DFT results

| Crystal | Symmetry | Case | Theory | Remark | Result | measured |
|---|---|---|---|---|---|---|
| AgTaSi2Se6 | P-31c | - | r2SCAN+rVV10 | - | calculated smallest direct band-gap energy Eg,dir 0.84 eV | - |
| CInZr2 MAX phase | #194 | - | r²SCAN | - | ρ_calc 6.98 g/cm^3; crystal binding energy relative to isolated atoms 6.18 eV per atom; D(EF) 0.26 per eV per atom | density = 7.1 g/cm³ |
| Zr2NiPtGe2 | P-4m2 | 1 + 1 superlattice | mBJ | - | hole effective mass (harmonic mean over directions) 0.499 m0 | - |
| CsF4Rb3 | #221 | - | r²SCAN | - | formation enthalpy -2.85 eV per atom | - |
| B2H7K | #61 | - | r²SCAN | - | net magnetic moment μ 0.00 μ_B/atom | - |
| AgCuAl | P3m1 | - | GGA-PBEsol | without LO-TO splitting | ω_max(Γ) 297 cm^-1 | - |
| Ni6O11U2 | #123 | - | r2SCAN+U | - | formation enthalpy -2.06 eV per atom | - |
| C4Ti2WZr | #119 | - | GGA-PBEsol | - | electrical resistivity at 300 K 40.1 μΩ-cm | - |
| Al2CaSi2 | #164 | lattice parameters set to SrAl2Si2 values | GGA-PBEsol | - | avg. NN distance rNN 2.645 angstrom; Ca-site bond length averaged over the 6 nearest neighbours 3.106 angstrom | - |
| rock-salt OSr | - | - | HSEsol | - | calculated smallest direct band-gap energy Eg,dir 4.75 eV; ρ_calc 5.18 g/cm^3; E_hull (compound itself excluded from the hull) -803 meV/atom | smallest direct gap = 5.79 eV (NaCl structure, 2 K, at X), density = 5.1 g/cm³ (rock-salt) |
| SeTeZn2 | #115 | under biaxial strain of -1.2% in the (001) plane | PBE0@PBE | - | calculated bandgap energy 2.59 eV | unstrained ZnSe0.5Te0.5 (alloy, F-43m): band gap = 2.3 eV |
| AgBa4Cu2InO8 | #139 | - | r²SCAN | - | maximum altermagnetic spin splitting 0.13 eV; average altermagnetic spin splitting 0.030 eV; E(lowest non-altermagnetic order) − E(lowest altermagnetic order) 3.9 meV per magnetic atom | - |
| CoGe | #62 | - | r²SCAN | - | net magnetic moment μ 0.00 μ_B/atom | - |
| Al2NiO4 | #74 | - | r2SCAN+U | - | formation enthalpy -2.73 eV per atom | Al2NiO4 (Fd-3m): formation enthalpy = -1921 kJ/mol (298 K, Kubaschewski's thermochemical tables) |
| Ti3Sb | Pm-3n | - | GGA-PBEsol | - | formation enthalpy -0.43 eV per atom | - |
| Li2O4TlY | #119 | - | r2SCAN, of the electrons alone | - | refractive index 2.221; birefringence 0.127 | - |
| NiScSi3 | #65 | - | r²SCAN | - | volume 15.1 Å^3/atom | - |
| BH4K | #160 | - | r²SCAN | - | max. k_t² 20.7 %; highest longitudinal piezoelectric stress constant 0.34 C/m2; largest thin-film transverse piezoelectric coefficient e31,f 0.40 C/m2; maximum energy harvesting figure of merit e31,f²/ε 3.7 GPa; maximum thickness-shear electromechanical coupling coefficient k² 35.1 % | - |
| BaP2Rh2 | #139 | - | r²SCAN | - | ρ_calc 6.78 g/cm^3; E_hull (compound itself excluded from the hull) -95 meV/atom; crystal binding energy relative to isolated atoms 5.04 eV per atom; D(EF) 0.65 per eV per atom | - |
| Mn5Na3O24Si8 | #12 | - | r2SCAN+U+rVV10 | - | volume 11.3 Å^3/atom | - |
| Bi2O13Te5 | #2 | - | r2SCAN+rVV10 | - | minimum optical phonon frequency at q = 0 43 cm^-1; highest zone-centre phonon wavenumber with the longitudinal-optical (LO) correction 805 cm^-1; lowest principal value of static εr 15.34 | - |
| alpha-O2Pt | #164 | freestanding sheet, 4 ML | PBE+D3(BJ) | - | cleaving energy 0.52 J/m^2 | - |
| Sc2HfAl2C3O2 | R3m | - | r²SCAN | - | calculated bandgap energy 0.00 eV | - |
| Ag3Ti | #123 | - | GGA-PBEsol | - | electrical resistivity at 300 K 20.4 μΩ-cm | - |
| zinc-blende BN | - | uniaxial [110] strain of -2.4% | GGA-PBEsol | without LO-TO splitting | ω_max(Γ) 1107 cm^-1 | unstrained BN (zinc blende (cubic), F-43m): highest zone-centre phonon = 1056 cm⁻¹ (Raman scattering) |
| Br2Pb | - | freestanding sheet, two monolayers stacked with a 180° twist, bromine above lead | r²SCAN | - | CBM depth below vacuum 4.12 eV | - |
| α-P2Zn | - | - | HSE | - | calculated bandgap energy 2.15 eV | band gap = 2.1 eV (single crystal, indirect gap) |
| As4HgLi4Mg3 | #215 | - | r²SCAN | - | ρ_calc 4.19 g/cm^3; E_hull (compound itself excluded from the hull) 7 meV/atom; crystal binding energy relative to isolated atoms 2.71 eV per atom | - |
| TaTe4 | #124 | - | r²SCAN | - | ρ_calc 7.58 g/cm^3; E_hull (compound itself excluded from the hull) 18 meV/atom; crystal binding energy relative to isolated atoms 3.68 eV per atom; D(EF) 0.27 per eV per atom | - |
| CrMn | #221 | (110) face | r2SCAN+rVV10 | - | specific surface energy 1.86 J/m^2 | - |
| Nb4BPO2 | P-3m1 | - | SevenNet-l3i5 (machine-learned potential) | - | polycrystalline shear modulus in the Voigt-Reuss-Hill approximation 68.53 GPa; Hill Young's modulus EH 187.7 GPa; C11 310.1 GPa; C12 202.0 GPa; C13 186.1 GPa; C33 393.4 GPa | - |
| AlCu2Li | #225 | lattice parameters set to LiAg2Al values | PET-OMAD-S (machine-learned potential) | - | bulk modulus 34 GPa | - |